DFT results

At the r2SCAN+rVV10 with HSE06 band edges level, N on S's site in Ag2HgGeTe2S2 (C2) (in the growth that favours it most) shows a formation energy with Fermi level at valence band top (charge 0) of 3.21 eV and a formation energy with Fermi level at valence band top (charge -1) of 3.34 eV.
At the vdW-DF2 level, MoWBa2O6 (Fm-3m) (at 10 GPa) shows a density of states within about 0.2 eV of the Fermi level of 0.396 states/eV per atom.
At the r2SCAN with HSE06 band edges level, interstitial Cu in Cu2TiSe3 (C2/m) (in the growth that favours it most) shows a formation energy with Fermi level in mid gap of 0.34 eV.
At the r2SCAN with HSE06 band edges level, the O vacancy (V(O)) in Hf3CeO8 (P-1) (site 2i at 0.07 0.98 0.62) (remark: further charges may be stable) shows an emission width at 300 K (hole capture at charge +1) of 0.39 eV.
According to r2SCAN+rVV10, Na2B2O4(OH)4·6H2O (P-1) has a hole density of states mass of 14 m_e, an effective density of valence states at 300 K of 1.3e+21 per cm³ and a distance to the next valence band of 0.20 eV.
At the r2SCAN level, ZrInBa2O6 (P4/mmm) shows an interband ε2 (3 eV) of 0.06 and an interband ε2 (5 eV) of 0.53.
At the PBEsol level, PtCoGe2Si2 (R-3m) shows a phonon-limited resistivity at 300 K of 18 μΩ cm.
At the HSE06 level, ZrCdAg2S4 (I-42m) (-1% biaxial strain in the (100) plane) shows a lowest optical phonon at the zone centre (negative if imaginary) of 40.39 cm⁻¹.
At the r2SCAN level, SrPdAs2 (Cmcm) shows an interband ε2 (3 eV) of 6.9 and an interband ε2 (5 eV) of 7.9.
At the r2SCAN level, Sn3Hf5N (P63/mcm) shows an interband ε2 (3 eV) of 16 and an interband ε2 (5 eV) of 11.
At the r2SCAN level, BiPtAlO6 (P-31c) (at 600 K) shows a frequency below which heat is carried in 100 nm grains (50%) of 89 cm-1 and a frequency below which heat is carried in 100 nm grains (90%) of 196 cm-1.
At the r2SCAN level, CrTa3 (P4/mmm) shows an interband ε2 (0.5 eV) of 55, an interband ε2 (0.75 eV) of 32, an interband ε2 (1 eV) of 21, an interband ε2 (1.25 eV) of 20, an interband ε2 (1.5 eV) of 19 and an interband ε2 (2 eV) of 18.
At the r2SCAN level, Ga2AuPdSr (P4/nmm) shows a plasma frequency of 5.11 eV, a rms Fermi velocity of 6.49 ×10⁵ m/s, a resistivity times mean free path of 12.9 ×10⁻¹⁶ Ω m², a lowest plasma frequency of 4.27 eV, a highest plasma frequency of 5.49 eV and a resistivity times mean free path along best axis of 10.9 ×10⁻¹⁶ Ω m².
According to PBEsol, Al2GeS (I-42d) (-0.5% biaxial strain in the (110) plane) has a calculated band gap of 1.0 eV.
According to r2SCAN, CoFeTaHf (F-43m) has a shear modulus of 78.2 GPa, a Young's modulus of 205 GPa, a Poisson ratio of 0.31, a density of 13.1 g/cm³, a hydrostatic bulk modulus of 181 GPa and a universal anisotropy index of 0.10.
At the r2SCAN level, ZnRu5Sc2B2 (P4/mbm) shows a field gradient Vzz (Sc) of 2.44 ×10²¹ V/m², a field gradient's asymmetry (Sc) of 0.87, a quadrupole coupling size (Sc) of 13.0 MHz, a highest NQR line (Sc) of 2.55 MHz, a field gradient Vzz (Zn) of 0.64 ×10²¹ V/m² and a field gradient's asymmetry (Zn) of 0.00.
At the r2SCAN+rVV10 level, ZrCa2N2 (P-3m1) shows a shear modulus of 36 GPa and a Young's modulus of 95 GPa.
According to HSE06+SOC, p-type carriers in Bi2LuO4Cl (P4/mmm) has a highest power factor over relaxation time (600 K) of 32 ×10¹⁰ W/(m K² s) and a highest power factor over relaxation time (900 K) of 50 ×10¹⁰ W/(m K² s).
At the LAK level, tetragonal AuCsI3 perovskite (I4/mmm) shows a lattice constant a of 8.525 Å and a lattice constant c of 12.379 Å. In experiments on AuCsI3 (I4/mmm), a = 8.285, c = 12.085 Å (tetragonal distorted perovskite, single crystal, 298 K, single-crystal X-ray diffraction).
At the r2SCAN level, In2LaGe (P4/mmm) shows a states at the Fermi level per eV per atom of its element (La 5d) of 0.44, a states at the Fermi level per eV per atom of its element (La 4f) of 0.13, a states at the Fermi level per eV per atom of its element (In 5s) of 0.066, a states at the Fermi level per eV per atom of its element (In 5p) of 0.30, a states at the Fermi level per eV per atom of its element (Ge 4s) of 0.051 and a states at the Fermi level per eV per atom of its element (Ge 4p) of 0.30.
According to r2SCAN, GaZn2PN4 (110) (I-4) (outermost layer half a plane of ZnGa, subsurface N) has a filled surface states above valence top of 0.56 eV, an empty surface states below conduction bottom of 0.93 eV and a tensile surface stress averaged over directions of 0.0 N/m.
At the r2SCAN level, Cu2Mg2Ca (Cmc21) shows a formation energy of -0.1 eV/atom.
At the r2SCAN level, the (11-20) surface of Ca3MoO6 (R-3) (another cut) (remark: may be polar) shows a surface energy of 1.8 J/m2.
According to r2SCAN, Ga6MnTb2 (Fm-3m) has a net moment without 4f moments of 2.58 μB per formula unit, a magnetisation without 4f moments of 0.18 T and a spin polarisation at Fermi level percent without 4f moments of 2.
At the r2SCAN+U level, Ti2ZrPb3O9 (Pmm2) shows a formation energy of -2.6 eV/atom.
According to r2SCAN+U, CaNi2O4 (P-1) has a gap slope with pressure of -8.3 meV/GPa, a calculated gap slope with log volume of 0.96 eV, a calculated least direct gap slope with log volume of 0.43 eV, a log moment slope with log volume of 0.68 and a hydrostatic bulk modulus of 115 GPa.
According to r2SCAN, GaRh2Ba (R-3m) has an absorption of a small sphere in water (400 to 700 nm) of 18 μm²/μm³ and an absorption of a small sphere in water (700 to 1350 nm) of 5.2 μm²/μm³.
According to r2SCAN+U, PdMnTeO6 (P-31c) has a volume of 12 Å³/atom.
At the LDA level, Al2TiRu3 (P-3m1) shows a volume of 13 Å³/atom.
According to HSE06, HgAg2GeS3Te (Cm) has a volume of 25 Å³/atom.
According to r2SCAN+rVV10, with independent particles, MnIrO4 (I41md) (gap: own, wavelength: 365, period: 100, width: 30, height: 150) has a film's refractive index n at 365 nm of 2.53 and a film's extinction coefficient k at 365 nm of 1.16.
At the r2SCAN shifted to the HSE06 gap+SOC level, BiAsTe3 (P21/m) shows a calculated onset above band gap of 0.21 eV, an onset of direct absorption at 10 per μm of 0.86 eV, a direct absorption at 589 nm of 73 per μm and an efficiency of an ideal solar cell 0.5 μm thick by direct absorption of 12.3 %.